{"formula": "Sc5Pt4Au", "sg": "P4/mmm", "xc": "DFT (r2SCAN)", "ε″ (interband, 3 eV)": 3.2, "ε″ (interband, 5 eV)": 17}
{"formula": "CdI2-type HfSe2", "case": "at 1 GPa", "xc": "HSE06+D3(BJ)", "wavenumber of the lowest-lying optical phonon at the Brillouin zone centre (negative if imaginary) [cm⁻¹]": 113.5}
{"formula": "Bi2GeTe4", "sg": "R-3m", "case": "electrons", "xc": "r2SCAN with spin–orbit coupling", "remark": "The undoped crystal's own electrons and holes change the coefficient by 10 μV/K or more up to 10¹⁸ per cm³ at 300 K, up to 10¹⁹ at 600 K and up to 10²⁰ at 900 K, and the second set's often at heavier doping and lower temperature too. Those values, of which some even have their sign reversed, hang on the gap, and on giving electrons and holes the same relaxation time. r2SCAN usually makes a gap too narrow. HSE06 gives these bands a gap of 0.07 eV", "thermopower S with 1e+19 carriers/cm³ at room temperature [uV/K]": -125, "thermopower S with 1e+20 carriers/cm³ at room temperature [uV/K]": -48}
{"formula": "Br6 Ca1 Re1", "sg": "R-3, rhombohedral", "xc": "r2SCAN+rVV10", "Re-site μ_spin magnitude (incl. SOC) [Bohr magnetons]": 1.88}
{"formula": "In2BiAs", "sg": "I-42d", "xc": "r2SCAN+rVV10", "main component Vzz of the EFG tensor at As [×10²¹ V/m²]": 1.34, "EFG asymmetry (As)": 0.00, "magnitude of CQ(As) [MHz]": 10.1, "highest-frequency As NQR line [MHz]": 5.04}
{"formula": "Ni5 P2 Pd1", "sg": "Immm, orthorhombic", "xc": "DFT (r2SCAN)", "44 component of the elastic stiffness tensor in Voigt notation [GPa]": 57.0, "55 component of the elastic stiffness tensor in Voigt notation [GPa]": 87.2, "66 component of the elastic stiffness tensor in Voigt notation [GPa]": 86.9}
{"formula": "amorphous As45Te29Se26", "xc": "r2SCAN+rVV10", "remark": "a learned potential made the glass", "harmonic heat capacity at 500 K [J/(g K)]": 0.269, "harmonic heat capacity at 600 K [J/(g K)]": 0.270}
{"formula": "Bi1 Si1 Te3", "sg": "P-31m, trigonal", "xc": "GW (G0W0@r2SCAN)", "theoretical Eg (direct) [eV]": 1.44, "QP weight at the VBM": 0.77, "Z_CBM": 0.78, "theoretical band gap with SOC [eV]": 0.62, "theoretical Eg^dir (with SOC) [eV]": 0.62, "observed": "Bi1 Si1 Te3 (R-3): band gap 0.25 eV (infrared absorption edge)"}
{"formula": "Pu1 Rb1 S3 Sn1", "sg": "P21/m, monoclinic", "xc": "r2SCAN+rVV10", "V/N [Å³/atom]": 30.8}
{"formula": "Rh3 Sc1", "sg": "P63/mmc, hexagonal", "xc": "MACE-MPA-0 (machine-learned potential)", "V/N [Å³/atom]": 15.3, "observed": "Rh3 Sc1 (Pm-3m): volume 14.83 Å³/atom (diffraction)"}
{"formula": "O8 Sr2 Te3", "sg": "C2/c, monoclinic", "xc": "r2SCAN shifted to the HSE06 gap", "threshold energy for direct absorption of 1 per micrometer [eV]": 5.03, "theoretical blueshift of the absorption onset from the bandgap [eV]": 0.00, "threshold energy for direct absorption of 10 per micrometer [eV]": 5.30, "589 nm absorption coefficient due to k-conserving transitions [per μm]": 0.00, "η_max of an ideal 0.5 μm thick solar cell (direct transitions only) [%]": 0.0}
{"formula": "Zn2CrO4", "sg": "Imma", "xc": "hybrid DFT (HSE06)", "theoretical band gap [eV]": 1.22}
{"formula": "skutterudite LaRu4As12", "xc": "DFT (r2SCAN)", "main component Vzz of the EFG tensor at La [×10²¹ V/m²]": 0.00, "main component Vzz of the EFG tensor at Ru [×10²¹ V/m²]": 6.00, "EFG asymmetry (Ru)": 0.00, "magnitude of CQ(Ru) [MHz]": 66.8, "highest-frequency Ru NQR line [MHz]": 20.0, "main component Vzz of the EFG tensor at As [×10²¹ V/m²]": -14.3}
{"formula": "Al1 Ga1 Na4 O10 Ta2", "sg": "Pmc21, orthorhombic", "xc": "an optimally tuned hybrid with spin-orbit coupling", "theoretical band gap [eV]": 5.17}
{"formula": "Ba1 O4 Se1", "sg": "P21/c, monoclinic", "xc": "DFT (r2SCAN)", "specific heat at constant volume at 298 K [J/(g K)]": 0.404}
{"formula": "In1 Pb3 Pd2", "sg": "Fmm2, orthorhombic", "xc": "optB88-vdW", "remark": "doubtful: it includes the strain energy of another functional's geometry", "ΔHf [eV per atom]": -0.22}
{"formula": "Au2 Cl1 O1 Rb5", "sg": "Immm, orthorhombic", "xc": "r2SCAN+rVV10 shifted to the HSE06 gap", "n∞": 1.87, "clamped-ion dielectric permittivity ε(∞)": 3.51, "refractive index at 589 nm": 1.99, "optical anisotropy Δn in the long-wavelength limit": 0.086, "birefringence at 589 nm": 0.172, "threshold energy for direct absorption of 1 per micrometer [eV]": 2.59}
{"formula": "fluorite ThO2", "xc": "BLYP", "c33 [GPa]": 336, "c44 [GPa]": 63.5, "c66 [GPa]": 63.5, "observed": "C44 79.7 GPa (fluorite, single crystal, 300 K, ultrasonic pulse-echo)"}
{"formula": "Nb5 V2", "sg": "R-3m, rhombohedral", "xc": "DFT-PBEsol", "remark": "without LO-TO splitting", "highest phonon wavenumber at q = 0 (without LO–TO splitting) [cm⁻¹]": 225}
{"formula": "Ba1 La1 Te2", "sg": "R-3m, rhombohedral", "case": "-1% biaxial strain in the (0001) plane", "xc": "SevenNet-0 (machine-learned potential)", "remark": "without LO-TO splitting", "highest phonon wavenumber at q = 0 (without LO–TO splitting) [cm⁻¹]": 103}
{"formula": "In1 Nb3", "sg": "Pm-3n, cubic", "case": "+1% biaxial strain in the (110) plane", "xc": "BLYP", "V/N [Å³/atom]": 19.7, "observed": "unstrained In1 Nb3 (Pm-3n): volume 18.64 Å³/atom (diffraction)"}
{"formula": "skutterudite-type NiSb3", "xc": "DFT (r2SCAN)", "absorption cross section per unit volume of a small sphere in water from 400 to 700 nm [μm²/μm³]": 12, "absorption cross section per unit volume of a small sphere in water from 700 to 1350 nm [μm²/μm³]": 3.7}
{"formula": "La2 O2 Os1 P2 Pt1", "sg": "P-4m2, tetragonal", "xc": "hybrid DFT (HSE06)", "theoretical band gap [eV]": 0.00}
{"formula": "La1 O11 Ta3 Ti1", "sg": "C2, monoclinic", "xc": "DFT (r2SCAN)", "energy spacing of the two uppermost valence bands [eV]": 0.00}